W<sub>2</sub>Fe<sub>6</sub>SiGe<sub>3</sub> (I4mm)
functional: PET-OMAD-S (machine-learned potential)
atomic volume: 11.7 Å3/atom

intermetallic AgCu<sub>8</sub> (P-31m)
functional: GFN1-xTB (tight binding)
atomic volume: 14.5 Å3/atom

AgAlCr<sub>4</sub>Se<sub>8</sub> (silver aluminum chromium selenide) (F-43m)
functional: r2SCAN
atomic volume: 21.5 Å3/atom

Hf2InC MAX phase (P63/mmc), at 4 GPa
functional: PBEsol
atomic volume: 16.8 Å3/atom

intermetallic Ti<sub>2</sub>WSn (P4/mmm)
functional: r2SCAN
atomic volume: 17.2 Å3/atom

intermetallic CoCu<sub>11</sub> (C2/m), (010)-plane biaxial strain: +4.5%
functional: MEAM (force field)
atomic volume: 12.5 Å3/atom

Pb3SnS2Se2 (Cmmm), at 2 GPa
functional: PBEsol
atomic volume: 25.7 Å3/atom

BSb (R-3m)
functional: r2SCAN+D3(BJ)
atomic volume: 18.3 Å3/atom

Ag<sub>5</sub>AuSe<sub>4</sub> (silver gold selenide) (C2/m)
functional: r2SCAN
atomic volume: 21.4 Å3/atom

V<sub>2</sub>CPb (P6<sub>3</sub>/mmc)
functional: PBEsol
atomic volume: 13.9 Å3/atom

Sc3RuPt2Ga3 (P-62m)
functional: r2SCAN
atomic volume: 16.9 Å3/atom

AgAlO2 (Pna21)
functional: PET-MAD-S 1.6+D3(BJ) (machine-learned potential)
atomic volume: 12.6 Å3/atom
experiment: volume = 12.73 Å³/atom (diffraction)

CsMg3ZnPAs2 (Pmm2)
functional: PBEsol
atomic volume: 24.6 Å3/atom

intermetallic CoRh<sub>6</sub>Ga (C2/m)
functional: r2SCAN
atomic volume: 13.5 Å3/atom

intermetallic Ti<sub>6</sub>PtAu (Pm-3)
functional: r2SCAN
atomic volume: 16.2 Å3/atom

NaTl (Fd-3m)
functional: r2SCAN
atomic volume: 26.2 Å3/atom
experiment: volume = 26.19 Å³/atom (diffraction)

Nb8Mn (I4/mmm)
functional: r2SCAN+rVV10
atomic volume: 17.0 Å3/atom

Sc<sub>3</sub>CSeF (P2<sub>1</sub>/m)
functional: r2SCAN
atomic volume: 16.2 Å3/atom

SrAgSn (P-6m2)
functional: LDA
atomic volume: 25.5 Å3/atom

Zr<sub>3</sub>V<sub>2</sub>Si<sub>3</sub>C (P6<sub>3</sub>/mcm)
functional: r2SCAN
atomic volume: 15.0 Å3/atom

intermetallic Ni<sub>2</sub>Pd<sub>2</sub>Au (P-3m1)
functional: r2SCAN
atomic volume: 14.2 Å3/atom

intermetallic VMnRuAl (F-43m)
functional: r2SCAN
atomic volume: 12.9 Å3/atom

Mg2SnSiN4 (I-42m), +0.5% uniaxial strain along [001]
functional: PET-OMat-S (machine-learned potential)
atomic volume: 12.4 Å3/atom

intermetallic RuIrNiAl<sub>3</sub> (P4mm)
functional: LDA
atomic volume: 12.6 Å3/atom